crystal, symmetry, functional, result, measured
triclinic bismuth tantalate, -, hybrid DFT (HSE06), computed band gap 4.27 eV, "band gap 3.06 eV (powder, UV-vis diffuse reflectance)"
potassium hexacyanoplatinate(IV), "P-31m, #162", DFT (r2SCAN), vibrational free energy (50 K) 97 meV/atom; vibrational free energy (100 K) 93 meV/atom; vibrational free energy (200 K) 78 meV/atom; vibrational free energy (298 K) 56 meV/atom; vibrational free energy (600 K) -47 meV/atom; vibrational free energy (1000 K) -234 meV/atom, -